| formula | space group | case | experiment | functional | result |
|---|---|---|---|---|---|
| Al3FeRu4 | P4/mmm, #123 | -2.25% uniaxial strain along [001] | - | rev-vdW-DF2 | D(E) averaged from about 0.4 eV below to about 0.4 eV above EF 0.670 states/eV per atom; highest spin moment of any atom 2.273 μB |
| Ni6Lu3Si2 | Im-3m, #229 | - | - | r2SCAN | average volume per atom 14 Å³/atom |
| Cd3Mg2S3Te2 | R3m, #160 | (11-20) slab, 8.5 Å film | - | r2SCAN+D3(BJ) | computed smallest direct gap 2.075 eV |
| InIr4MgSc2 | P4/mmm, #123 | - | - | r2SCAN | density of states at the Fermi energy 0.32 per eV per atom |
| VPbKO5 | C2/c, #15 | - | - | HSE06 | computed smallest direct gap 2.80 eV; computed energy gap including spin-orbit interaction 2.69 eV; computed smallest same-k valence-to-conduction gap with SOC 2.80 eV |
| TiV2Sn | Ama2 | - | - | PBEsol | D(E) averaged from about 0.2 eV below to about 0.2 eV above EF 1.708 states/eV per atom |
| CsRbAgBi | P21/m | - | - | rSCAN | CBM effective mass 0.19 m_e |
| Pt4TeSe4 | P-3m1, #164 | - | - | vdW-DF3-opt2 | average volume per atom 20 Å³/atom |
| RbGe | P-62m, #189 | - | RbGe (P-43n): volume = 35.92 Å³/atom (296 K, diffraction) | AM05 | average volume per atom 47 Å³/atom |
| CuNa4TeO6 | C2/c, #15 | - | - | r2SCAN | formation energy from the elements -1.6 eV per atom |
| BiMgBa2As | Cmc21, #36 | - | - | HSE06 | computed VBM–CBM gap 0.8 eV |
| Fe3AlGe | R-3m | - | - | r2SCAN | zz component of the Ge electric-field-gradient tensor in its principal axis system -17.3 ×10²¹ V/m²; asymmetry parameter η of the Ge EFG tensor 0.00; magnitude of CQ(Ge) 81.9 MHz; highest Ge NQR frequency 13.6 MHz |
| NiSe2O5 | C2/c | - | - | HSE06 | computed smallest direct gap 3.66 eV |
| BeTlCsF4 | P21/m, #11 | - | - | r2SCAN | CBM effective mass 0.70 m_e |
| ZnRh3 | Pmmm, #47 | - | - | HSE06 | average volume per atom 14 Å³/atom |
| Pd3Pt2 | I4/mmm | - | - | PBEsol | shear modulus 63 GPa; modulus of elasticity in tension 175 GPa |